Formula; Space group; System; Functional; Remark; Result; experiment
beta-MoSi2; P6222; P on Si's site, in the growth that favours it most; r2SCAN with HSE06 band edges; further charges may be stable; "charge-state +1 formation energy (EF at the VB maximum) 0.88 eV; charge-state 0 formation energy (EF at the VB maximum) 1.42 eV"; -
SnInPtCa; C2/m, monoclinic; -; r2SCAN; -; "shear modulus G 38.7 GPa; E 99.3 GPa; Poisson's ratio σ 0.28; density ρ 8.59 g/cm^3; bulk modulus (K) 75.5 GPa; universal anisotropy index A^U 0.83"; -
skippenite (Bi2Se2Te); -; +3.6% shear, axes [1-100] and [11-20]; optB86b-vdW; without LO-TO splitting; top zone-centre optical mode 166 cm-1; unstrained Bi2Se2Te (rhombohedral tetradymite-type, R-3m): highest zone-centre phonon = 159 cm⁻¹ (300 K, polarised micro-Raman)
Ba8Si3GeO16; Pm, monoclinic; -; PBEsol; doubtful; hole conductivity effective mass (directional harmonic mean) 2.704 m0; -
Mo3BaO10; P21/c, monoclinic; O-site vacancy (V_O), 4e site at (0.11, 0.61, 0.66), most favorable growth conditions for the defect; r2SCAN with HSE06 band edges; further charges may be stable; "charge-state +2 formation energy (EF at the VB maximum) -4.02 eV; charge-state +1 formation energy (EF at the VB maximum) -1.15 eV"; -
VMn2O4; I41/amd, tetragonal; -; r2SCAN+U; -; total magnetic moment per atom 0.0 μB per atom; -
Rh2BaGeAs; I4mm, tetragonal; -1.5% isotropic strain within the (001) plane; HSE06; -; volume per atom 21 A^3/atom; -
Pd2Mg5Ba; Immm, orthorhombic; -; r2SCAN; -; "mean Ba Bader volume 30.2 Å³; mean Mg Bader volume 12.2 Å³; mean Pd Bader volume 50.1 Å³"; -
Ba2YGaS5; P-1; -; r2SCAN+rVV10; -; "elastic stiffness constant C24 -0.4 GPa; elastic stiffness constant C25 -1.7 GPa; elastic stiffness constant C26 3.5 GPa; elastic stiffness constant C34 0.5 GPa; elastic stiffness constant C35 -3.6 GPa; elastic stiffness constant C36 3.5 GPa"; -
Tl3Sr4Li; R-3m, rhombohedral; -; r2SCAN; -; "ρλ product along the least favorable axis 29.1 ×10⁻¹⁶ Ω m²; transport spin polarisation -71 %"; -
Y7La3; C2/m, monoclinic; -; r2SCAN; -; "elastic stiffness constant C44 14.9 GPa; elastic stiffness constant C55 15.9 GPa; elastic stiffness constant C66 20.9 GPa; elastic stiffness constant C15 4.5 GPa; elastic stiffness constant C25 2.8 GPa; elastic stiffness constant C35 -3.3 GPa"; -
CrMn2Pb2O9; P-1, triclinic; -; r2SCAN+U shifted to the HSE06 gap; -; "refractive index extrapolated to infinite wavelength 2.42; clamped-ion dielectric permittivity ε(∞) 5.88; n at 589 nm 2.59; static electronic birefringence 0.106; birefringence at 589 nm 0.128; V-number 9.7"; -
W5Al; C2/m, monoclinic; -; PET-OMAD-S (machine-learned potential); -; "VRH shear modulus G 102.5 GPa; aggregate Young's modulus Y (VRH) 271.0 GPa; ν_VRH 0.322; aggregate compressional wave velocity VP 4.808 km/s; transverse sound velocity vt of the polycrystalline aggregate 2.463 km/s; elastic Debye temperature θD 329.4 K"; -
KPd2O3; R-3m; -; r2SCAN; -; "elastic stiffness constant C11 150 GPa; elastic stiffness constant C12 58.6 GPa; elastic stiffness constant C13 34.6 GPa; elastic stiffness constant C33 98.5 GPa; elastic stiffness constant C44 17.6 GPa; elastic stiffness constant C14 3.0 GPa"; -
Pd6MnV; P4/mmm, tetragonal; -; r2SCAN+SOC; -; "magnetocrystalline anisotropy constant 0.12 MJ/m³; magnetocrystalline anisotropy energy 0.044 meV per magnetic atom"; -
magnesiotaaffeite-2N'2S (Al8BeMg3O16); -; -; r2SCAN; -; mh (∥ ab) 4.5 m0; -
V2Mo2S7Se; P3m1, trigonal; neutral Mo antisite on the vanadium site (Mo_V) (next to 6 S), 36-atom cell, μi = μi(pure element); MACE-MPA-0 (machine-learned potential); doubtful: it includes the strain energy of another functional's geometry; energy of formation 0.0 eV; -
LaCo3Cu2; P6/mmm; -; r2SCAN; -; "elastic stiffness constant C11 190 GPa; elastic stiffness constant C12 98.5 GPa; elastic stiffness constant C13 67.9 GPa; elastic stiffness constant C33 188 GPa; elastic stiffness constant C44 44.6 GPa"; -
AgInSe2; R3m; (11-20) surface, 4.3 Å film; HSE06; -; calculated band gap 2.7 eV; bulk AgInSe2 (chalcopyrite, I-42d): band gap = 1.2 eV (direct)
Rh6MoTi; P4/mmm, tetragonal; -; r2SCAN; metallic, and in good metals electrons carry most of the heat; "K/μ 1.68; longitudinal wave speed cL 6.61 km/s; shear sound velocity 3.81 km/s; average sound velocity 4.23 km/s; Debye temperature 523 K; minimum lattice contribution to the thermal conductivity 1.4 W/m·K"; -
K2Y2ZrSe6; C2/m; -; r2SCAN+rVV10; -; effective mass of electrons 0.74 m0; -
amorphous GeAsTe (atomic ratio Ge:As:Te = 18:42:40); -; -; r2SCAN+rVV10; a learned potential made the glass; "harmonic specific heat at 100 K 0.191 J/(g K); harmonic specific heat at 150 K 0.223 J/(g K); harmonic specific heat at 200 K 0.238 J/(g K); harmonic specific heat at 250 K 0.246 J/(g K); harmonic specific heat at 300 K 0.250 J/(g K); harmonic specific heat at 400 K 0.255 J/(g K)"; -
Li2TlSbBr6; R-3; -; r2SCAN; -; E_form -1.3 eV/atom; -
K2UNpS4; P2/m; -; r2SCAN+rVV10; -; "absolute value of the spin moment μS at the U site (SOC included) 2.37 μ_B; absolute value of the spin moment μS at the Np site (SOC included) 3.54 μ_B"; -